Simulation summary

DFT (r2SCAN) predicts that barium molybdate (I41/amd) (remark: without LO-TO splitting) has a highest Γ-point phonon frequency of 924 cm⁻¹. Experiment gives BaMoO4 (I41/a) a highest zone-centre phonon of 892 cm⁻¹ (spontaneous Raman).
SevenNet-0 (machine-learned potential) predicts that Na2Zn7Al (P-4m2) (remark: without LO-TO splitting) has a highest Γ-point phonon frequency of 206 cm⁻¹.
EAM (force field) gives Zr2FeCo (P4/mmm) (remark: without LO-TO splitting) a highest Γ-point phonon frequency of 234 cm⁻¹.
DFT (r2SCAN) gives TaIrGe (F-43m) (remark: without LO-TO splitting) a highest Γ-point phonon frequency of 208 cm⁻¹.
DFT (r2SCAN) gives CuBiOTe (P4/nmm) (-1.5% uniaxial strain along [100]) (remark: without LO-TO splitting) a highest Γ-point phonon frequency of 384 cm⁻¹.
DFT (PBEsol) predicts that Al7P2As3Sb2 (R3m) (remark: without LO-TO splitting) has a highest Γ-point phonon frequency of 439 cm⁻¹.
DFT (r2SCAN) predicts that AgCu8 (I4/mmm) (under biaxial strain of +2.4% in the (001) plane) (remark: without LO-TO splitting) has a highest Γ-point phonon frequency of 249 cm⁻¹.
DFT (PBEsol) gives Hg3ZnSeTe3 (Pmm2) (under biaxial strain of +0.8% in the (001) plane) (remark: without LO-TO splitting) a highest Γ-point phonon frequency of 179 cm⁻¹.
r2SCAN+D3(BJ) gives HfZrSe2Te2 (Cm) (under biaxial strain of +3% in the (100) plane) (remark: without LO-TO splitting) a highest Γ-point phonon frequency of 213 cm⁻¹.
CHGNet 0.3.0+D3(BJ) (machine-learned potential) predicts that methane (C2/c) (P = 6 GPa) (remark: without LO-TO splitting) has a highest Γ-point phonon frequency of 2945 cm⁻¹.
DFT (r2SCAN) gives zinc pyroarsenate (C2/c) (remark: without LO-TO splitting) a highest Γ-point phonon frequency of 954 cm⁻¹.
r2SCAN+U predicts that CaCoTi2O6 (P42/nmc) (remark: without LO-TO splitting) has a highest Γ-point phonon frequency of 780 cm⁻¹.
MACE-MPA-0 (machine-learned potential) gives In3GaP2Sb2 (Cm) (remark: without LO-TO splitting) a highest Γ-point phonon frequency of 306 cm⁻¹.
r2SCAN+D3(BJ)-ATM predicts that Y2ZnGeN4 (I-4) (remark: without LO-TO splitting) has a highest Γ-point phonon frequency of 686 cm⁻¹.
DFT (r2SCAN) gives ZrPt (Cmcm) (remark: has imaginary modes; without LO-TO splitting) a highest Γ-point phonon frequency of 191 cm⁻¹.
SevenNet-0 (machine-learned potential) predicts that La6As3P (Cm) (+0.5% uniaxial strain along [100]) (remark: without LO-TO splitting) has a highest Γ-point phonon frequency of 223 cm⁻¹.
DFT (PBEsol) predicts that Sc3IrRh2Sn3 (P-62m) (remark: without LO-TO splitting) has a highest Γ-point phonon frequency of 240 cm⁻¹.
DFT (PBEsol) predicts that Zr3Pt2 (P-3m1) (remark: without LO-TO splitting) has a highest Γ-point phonon frequency of 176 cm⁻¹.
DFT (r2SCAN) gives Cs2RbRhCl6 (Fm-3m) (under +3% shear between [110] and [001]) (remark: without LO-TO splitting) a highest Γ-point phonon frequency of 323 cm⁻¹.
r2SCAN+rVV10 predicts that Ag(O2)F (Cmcm) (remark: without LO-TO splitting) has a highest Γ-point phonon frequency of 1497 cm⁻¹.
PET-MAD-S 1.6 (machine-learned potential) predicts that ZrTiSn (P4/nmm) (remark: without LO-TO splitting) has a highest Γ-point phonon frequency of 256 cm⁻¹.
DFT (LDA) gives ZrSnS3 (Pnma) (remark: without LO-TO splitting) a highest Γ-point phonon frequency of 336 cm⁻¹. Experimentally, it has a highest zone-centre phonon of 331.5 cm⁻¹ (single crystal, 5 K, Raman).
DFT (r2SCAN) gives InGa5Bi6 (P3m1) (lattice fixed to that of InGa5Sb6) (remark: without LO-TO splitting) a highest Γ-point phonon frequency of 210 cm⁻¹.
PET-OMat-S (machine-learned potential) predicts that Hf3Co4Ga (P4/mmm) (remark: without LO-TO splitting) has a highest Γ-point phonon frequency of 210 cm⁻¹.